Values from experiment

compound	cell volume V (experimental)
NaSnP (P63mc, 6 atoms per cell, 298 K, powder XRD)	152.4 Å³, or 25.41 Å³ per atom
Dy2S2O (P21/c, Z = 4, diffraction)	385.8 Å³, or 19.29 Å³ per atom
SrV3O7 (Pmmn, Z = 2, 298 K, diffraction)	296.4 Å³, or 13.47 Å³ per atom
Mg2Ge (Fm-3m, Z = 4)	260.3 Å³, or 21.69 Å³ per atom
BaTiS3 (P63/mmc, Z = 2, diffraction)	229.2 Å³, or 22.92 Å³ per atom
BaCo2As2 (I4/mmm, 10 atoms per cell, powder X-ray diffraction)	197.8 Å³, or 19.78 Å³ per atom
RuSe2 (Pa-3, 12 atoms per cell, powder, 300 K, synchrotron X-ray diffraction)	209.8 Å³, or 17.48 Å³ per atom
C8H8NO (P-1, Z = 2, 293 K, diffraction)	343.8 Å³, or 9.55 Å³ per atom
NpH5CNF5 (C2/c, 104 atoms per cell, 193 K, diffraction)	985.4 Å³, or 9.48 Å³ per atom
Ba3NaIr2O9 (6H hexagonal perovskite, P63/mmc, Z = 2, 300 K, synchrotron powder XRD)	435.2 Å³, or 14.51 Å³ per atom
NaIO3 (Pnma, 20 atoms per cell, diffraction)	298.9 Å³, or 14.94 Å³ per atom
MoC (γ' (Bi), P63/mmc, Z = 4)	81.56 Å³, or 10.19 Å³ per atom